tetragonal Ni5GeSi in P4/mmm was studied in r2SCAN, where its heat of formation equals -0.3 eV atom⁻¹.

In the lab, AgTi (P4/nmm) shows a formation enthalpy of -3.199 kJ/mol (powder, direct synthesis calorimetry). Within OFR2, B11 AgTi is found to have a heat of formation of -0.1 eV atom⁻¹.